| Crystal | Space group | experimental value | Functional | Result |
|---|---|---|---|---|
| rhombohedral CrMn3Se6 | #146 | - | r2SCAN | E_f -0.76 eV atom⁻¹ |
| Ca2CrO4 | C2 | - | r2SCAN+U shifted to the HSE06 gap | calculated absorption onset energy minus bandgap 0.30 eV; direct optical absorption onset E_onset at 10 μm⁻¹ 2.70 eV; linear absorption coefficient (direct transitions, 589 nm) 0.00 per μm; photovoltaic efficiency limit of a 0.5 μm film from direct optical transitions 9.2 % |
| monoclinic Zr2KF8 | #12 | - | r2SCAN | ħω_p 1.17 eV; Fermi velocity v_F (rms) 1.59 ×10⁵ m/s; λ × ρ_0 59.3 ×10⁻¹⁶ Ω m²; lowest free-carrier plasma energy 0.37 eV; maximum Drude plasma frequency 1.83 eV; electrical resistivity times electron mean free path (ρ·λ) for transport along the best axis 24.7 ×10⁻¹⁶ Ω m² |
| RbBaTiTaO6 | Cmc21 | - | r2SCAN, of the electrons alone, at long wavelengths | refractive index anisotropy (Δn) 0.123; RI 2.168 |
| cubic In7Sb | #225 | - | r2SCAN | interband contribution to ε_2 at 0.5 eV 255; interband contribution to ε_2 at 0.75 eV 125; interband contribution to ε_2 at 1 eV 77; interband contribution to ε_2 at 1.25 eV 50; interband contribution to ε_2 at 1.5 eV 37; interband contribution to ε_2 at 2 eV 22 |
| rhombohedral SnAlAu2 | #166 | - | r2SCAN | mean net atomic charge of Au from Bader analysis -1.19 e; mean net atomic charge of Al from Bader analysis 1.96 e; mean net atomic charge of Sn from Bader analysis 0.42 e |
| orthorhombic SrPF | #63 | - | r2SCAN | ħω_p 3.75 eV; Fermi velocity v_F (rms) 8.51 ×10⁵ m/s; λ × ρ_0 33.0 ×10⁻¹⁶ Ω m²; lowest free-carrier plasma energy 0.13 eV; maximum Drude plasma frequency 5.98 eV; electrical resistivity times electron mean free path (ρ·λ) for transport along the best axis 15.1 ×10⁻¹⁶ Ω m² |
| α-ZrSi | Pnma | a = 6.968, b = 3.778, c = 5.291 Å (diffraction, on the paper's own axes) | SCAN | cell length a 7.020 Å; b 3.780 Å; c-axis length 5.319 Å |